Computed values

We ran r2SCAN + spin-orbit coupling on SrBiO3 in R-3c (remark: The undoped crystal's own electrons and holes change the coefficient by 10 μV/K or more up to 10²¹ per cm³ at 300 K, up to 10²¹ at 600 K and up to 10²¹ at 900 K, and the second set's often at heavier doping and lower temperature too. Those values hang on the overlap, and on giving electrons and holes the same relaxation time. r2SCAN can close a real gap. HSE06 gives these bands no gap) and found that its undoped conductivity over relaxation time (300 K) is 220 ×10¹⁸ per Ω m s, its undoped conductivity over relaxation time (600 K) is 220 ×10¹⁸ per Ω m s and its undoped conductivity over relaxation time (900 K) is 220 ×10¹⁸ per Ω m s.
When cubic Na8SeO3 in Pm-3m is calculated with PBEsol+D3(BJ) (remark: doubtful: it includes the strain energy of another functional's geometry), the energy of mixing from Na2Se and Na2O in the Fm-3m structure is 96.92 meV/atom.
We ran r2SCAN on hexagonal Ga2Ir3Ca in P6/mmm and found that its states at Fermi level with spin-orbit coupling is 0.73 per eV per atom.
We ran r2SCAN on trigonal V2Mg4O9 in P-3c1 and found that its share of the positive part of the expansion at 300 K that modes with a negative Grüneisen parameter cancel, by r2SCAN is 0.00 % and its mean linear thermal expansion at 300 K in the full quasi-harmonic approximation by r2SCAN is 10.7 10⁻⁶/K.
When a vacancy on the germanium sublattice in triclinic Lu2Ge2O7 in P-1 (2i Wyckoff site with reduced coordinates (0.3, 0.33, 0.73)) is calculated with HSE06 (remark: further charges may be stable), the transition level above valence band (-2/-4) is 2.98 eV and the transition level below conduction band (-2/-4) is 2.32 eV.
When trigonal FeYbTeO6 in P-31c is calculated with r2SCAN+U, the electron density of states mass is 6.7 m_e, the effective density of conduction states at 300 K is 4.4e+20 per cm³, the distance to the next conduction band of its spin is 0.00 eV, the distance to the conduction bottom of the other spin is 1.90 eV, the hole mass is 2.9 m_e and the hole density of states mass is 3.7 m_e.
We ran r2SCAN + spin-orbit coupling on CoRh2Ir in I4/mmm and found that its magnetic anisotropy constant is -5.02 MJ/m³ and its magnetic anisotropy energy is -1.7 meV per magnetic atom.
When monoclinic YCeLi2Te4 in P2/m is calculated with r2SCAN+rVV10, the mean Bader basin volume (Li) is 4.4 Å³, the mean Bader basin volume (Ce) is 22.2 Å³, the mean Bader basin volume (Y) is 16.5 Å³ and the mean Bader basin volume (Te) is 47.3 Å³.
When hexagonal AlZn3Sr2 in P-6m2 is calculated with HSE06, the density of states within about 0.2 eV of the Fermi level is 0.521 states/eV per atom.
We ran r2SCAN on rhombohedral IrY3O6 in R-3 (remark: without LO-TO splitting) and found that its top optical phonon is 639 cm-1.
We ran r2SCAN+rVV10 on triclinic GaSe2 in P-1 (calculated at 300 K) and found that its median speed (heat carriers along the best direction) is 1.5 km/s and its median lifetime (heat carriers along the best direction) is 10 ps.
When rhombohedral InTe in R-3m is calculated with GW (G0W0@r2SCAN), the calculated least direct gap is 1.21 eV, the quasiparticle weight at valence top is 0.77, the quasiparticle weight at conduction bottom is 0.78, the calculated band gap with spin-orbit coupling is 1.11 eV and the calculated least direct gap with spin-orbit coupling is 1.11 eV. Experiment gives InTe (I4/mcm) a band gap of 0.22 eV (polycrystal, optical absorption). Experiment gives InTe (tetragonal TlSe-type, I4/mcm) a band gap of 0.4 eV (77 K, scanning tunnelling spectroscopy).
We ran r2SCAN on hexagonal WFeN2 in P63/mmc and found that its Neel temperature is 487 K, its mean field temperature is 697 K, its Curie Weiss temperature is 452 K, its magnon bandwidth is 133 meV, its fastest magnon speed is 14 km/s and its slowest magnon speed is 10 km/s.
We ran r2SCAN+rVV10 shifted to the HSE06 gap on monoclinic C12H15Cl2O4P in P21 and found that its onset of direct absorption at 1 per μm is 5.16 eV, its calculated onset above band gap is 0.03 eV, its onset of direct absorption at 10 per μm is 5.18 eV, its direct absorption at 589 nm is 0.00 per μm and its efficiency of an ideal solar cell 0.5 μm thick by direct absorption is 0.0 %.
We ran r2SCAN with HSE06 band edges on an oxygen substitutional on sulfur in orthorhombic IrS2 in Pnma (Wyckoff 4c, x = 0.49, y = 0.25, z = 0.72, in the chemical potential limit that most favors the defect) and found that its formation energy with Fermi level at valence band top (charge +2) is 1.35 eV, its formation energy with Fermi level at valence band top (charge +1) is 1.09 eV and its formation energy with Fermi level at valence band top (charge 0) is 0.91 eV.
When Im-3m Ta(110) on P63/mmc BaNiO3(11-20) is calculated with r2SCAN+rVV10, the shortest distance across is 2.06 Å and the interface dipole is 0.66 eV.